formula	space group	case	theory	remark	result	expt.
Ir3Ga	Imm2, no. 44	-	r²SCAN	-	gallium electric field gradient (Vzz) 4.09 ×10²¹ V/m²; η of the EFG at Ga 0.69; magnitude of the Ga quadrupole coupling constant 16.9 MHz; highest-frequency Ga NQR line 9.09 MHz	-
Sr4Ga3Si	Pmm2	-	r²SCAN	-	modulus of elasticity in shear 22.1 GPa; E 54.7 GPa; transverse contraction ratio 0.24; density 4.02 g/cm3; B 34.6 GPa; AU 0.68	-
MgZnSe2	R3m	N on Se's site, site 3a at 0 0 0.62, in the growth that favours it most	r2SCAN+rVV10 with HSE06 band edges	further charges may be stable	formation energy E_f of the defect with charge +1 for a Fermi level at the top of the valence band 3.08 eV; formation energy E_f of the defect with charge 0 for a Fermi level at the top of the valence band 2.27 eV; formation energy E_f of the defect with charge -1 for a Fermi level at the top of the valence band 2.82 eV	-
Al2SbTe4	P4/nnc, no. 126	-	r2SCAN+rVV10	-	mean Al Bader volume 8.2 Å^3; mean Sb Bader volume 31.3 Å^3; mean Te Bader volume 44.7 Å^3	-
AlGaAs2 (001) [P-4m2] [zincblende (100)] on HfO2 (001) [P4_2/nmc]	-	-	r2SCAN+rVV10 with HSE06 band edges	-	VBM of AlGaAs2 relative to HfO2 4.45 eV; CBM of AlGaAs2 relative to HfO2 -0.10 eV	-
MgAl2Se2S2	R-3m	-	r2SCAN+rVV10	-	magnesium electric field gradient (Vzz) 0.073 ×10²¹ V/m²; η of the EFG at Mg 0.00; magnitude of the Mg quadrupole coupling constant 0.350 MHz; highest-frequency Mg NQR line 0.105 MHz; aluminum electric field gradient (Vzz) -2.83 ×10²¹ V/m²; η of the EFG at Al 0.00	-
Na2O2·8H2O	C2/c, no. 15	-	r2SCAN+rVV10	-	average electron effective mass 0.78 m_0	-
La3AgSiSe7	P6_3, no. 173	La_Ag center	r2SCAN with HSE06 band edges	further charges may be stable	N_unpaired (q = +2) 0.00; N_unpaired (q = +1) 1	-
Na6AsPS8	Pm, no. 6	-2% axial strain in the [001] direction	GGA-PBEsol	doubtful	direction-averaged hole mass mh (harmonic mean) 3.725 m_0	-
V3MnGa	C2/m	-	r²SCAN	-	mean atomic volume 13.7 A^3/atom	-
FeSnF4	C2/c, no. 15	-	r2SCAN+U	-	E above hull 24 meV/atom; density 4.85 g/cm3; ΔEf with SOC -2.448 eV per atom	-
La5LuSi12N22	P4nc, no. 104	-	HSE06	-	calculated band-gap energy 4.47 eV	-
Ir2PtB2	I4/mmm, no. 139	-	r²SCAN	-	Ir 5d projected DOS at the Fermi level (states/eV per Ir atom) 0.47; Pt 5d projected DOS at the Fermi level (states/eV per Pt atom) 0.56; B 2p projected DOS at the Fermi level (states/eV per B atom) 0.10	-
Y4PdAg3	P4/mmm	-	r²SCAN	-	absorptive part of the interband relative permittivity at 0.5 eV 62; absorptive part of the interband relative permittivity at 0.75 eV 37; absorptive part of the interband relative permittivity at 1 eV 19; absorptive part of the interband relative permittivity at 1.25 eV 10; absorptive part of the interband relative permittivity at 1.5 eV 6.2; absorptive part of the interband relative permittivity at 2 eV 5.5	-
Ra2NH	P-3m1, no. 164	-	r2SCAN + SOC	-	SOC-induced valence-band spin splitting 0.00 meV; valence-band spin-splitting coefficient α 0.00 eV Å; conduction band spin-splitting energy 0.00 meV; k-linear conduction-band spin-splitting coefficient 0.00 eV Å	-
BaZn2In2	I4/mmm	-	r²SCAN	-	mean Ba Bader volume 28.4 Å^3; mean Zn Bader volume 21.5 Å^3; mean In Bader volume 29.0 Å^3	-
sulvanite Cu3VS4	-	vanadium-on-copper antisite	r2SCAN with HSE06 band edges	-	ε(+1/0) − Ev 0.86 eV; Ec − ε(+1/0) 1.18 eV; ε(0/−1) − Ev 1.72 eV; Ec − ε(0/−1) 0.32 eV	-
Sr2Au5Ga3	Ibam, no. 72	-	r²SCAN	-	strontium electric field gradient (Vzz) 0.67 ×10²¹ V/m²; η of the EFG at Sr 0.77; magnitude of the Sr quadrupole coupling constant 4.92 MHz; highest-frequency Sr NQR line 0.779 MHz	-
Sr2Cu2ZnO2Se2	I4/mmm, no. 139	positive charge carriers (holes)	r2SCAN + SOC	The undoped crystal's own electrons and holes change the coefficient by 10 μV/K or more up to 10¹⁸ per cm³ at 900 K, and the second set's often at heavier doping and lower temperature too. Those values hang on the gap, and on giving electrons and holes the same relaxation time. r2SCAN usually makes a gap too narrow. HSE06 gives these bands a gap of 1.86 eV	thermoelectric power (TEP) at 600 K with doping of 1e+18 per cubic centimetre 694 uV/K; thermoelectric power (TEP) at 600 K with doping of 1e+19 per cubic centimetre 496 uV/K; thermoelectric power (TEP) at 600 K with doping of 1e+20 per cubic centimetre 303 uV/K; thermoelectric power (TEP) at 600 K with doping of 1e+21 per cubic centimetre 131 uV/K	-
La3VN5	I4/mcm	-	r²SCAN	-	average Bader charge of La 1.91 e; average Bader charge of V 1.87 e; average Bader charge of N -1.52 e	-
cubic Y2O3	-	-	r2SCANh	-	orientation-averaged shear modulus G 67.7 GPa; E (polycrystalline average) 177 GPa; isotropic Poisson ratio ν 0.306; elastic stiffness constant C11 227 GPa; elastic stiffness constant C12 114 GPa; elastic stiffness constant C13 114 GPa	shear modulus = 66.3 GPa (single crystal, 295 K, Brillouin spectroscopy), Young's modulus = 179 GPa (cubic, ceramic), Poisson's ratio = 0.292 (cubic, polycrystal, 298 K, resonance), C11 = 233 GPa (cubic, single crystal, 298 K), C12 = 112.4 GPa (single crystal, 295 K, Brillouin spectroscopy)
Cs3BaBiZrTe3	P2_1/c, no. 14	-	HSE06	-	calculated minimum vertical gap between the valence and conduction bands 2.11 eV	-
ZnPdSeO6	P-31c	-	r2SCAN+rVV10	-	magnetic moment 0.00 μB/atom	-
C14H10CuN6O4	Cc	-	r2SCAN+rVV10	-	m*_DOS (electrons) 6.3 m_0; Nc at room temperature 4e+20 per cm³; spacing of the two lowest conduction bands in the spin channel of the CBM 0.02 eV; absolute energy difference between the majority- and minority-spin conduction band edges 1.29 eV; mh* 2.9 m_0; mh* (DOS) 2.8 m_0	-
SrAgPt2Sn	I-4m2, no. 119	-	r²SCAN	-	calculated band-gap energy 0.00 eV	-
SrSiN2	P21/c	-	r2SCAN+rVV10	-	mean atomic volume 13.6 A^3/atom	volume = 13.71 Å³/atom (150 K, diffraction)
SrLa2Au6	P6/mmm	-	r²SCAN	metallic, and in good metals electrons carry most of the heat	bulk-to-shear modulus ratio 5.06; longitudinal wave velocity 2.87 km s⁻¹; S-wave velocity VS 1.14 km s⁻¹; average speed of sound 1.29 km s⁻¹; Debye temperature 132 K; glass limit of κ_lat 0.34 W/m·K	-
Sm2Cr2C3	C2/m, no. 12	(001) face, Sm-terminated, with C beneath	r²SCAN	-	WF 2.32 eV	-
Sc3MgO	Cm, no. 8	-	r²SCAN	-	Sc 3d projected DOS at the Fermi level (states/eV per Sc atom) 0.89; O 2p projected DOS at the Fermi level (states/eV per O atom) 0.036	-
NbPd9In2	P4/mmm	-	r²SCAN	-	unscreened plasma frequency 3.00 eV; r.m.s. Fermi speed 4.83 ×10⁵ m/s; product of electrical resistivity ρ and carrier mean free path λ 28.6 ×10⁻¹⁶ Ω m²; lowest free-carrier plasma energy 2.15 eV; maximum Drude plasma frequency 3.35 eV; electrical resistivity times electron mean free path (ρ·λ) for transport along the best axis 23.5 ×10⁻¹⁶ Ω m²	-
SrGd2O4	Fd-3m, no. 227	-	r²SCAN	-	mean phonon frequency ⟨ω⟩ for Sr atoms 143 cm^-1; mean phonon frequency ⟨ω⟩ for Gd atoms 138 cm^-1; mean phonon frequency ⟨ω⟩ for O atoms 364 cm^-1	-
Sc2Zr3Al3	Pm, no. 6	-	r²SCAN	-	magnetic moment 0.00 μB/atom	-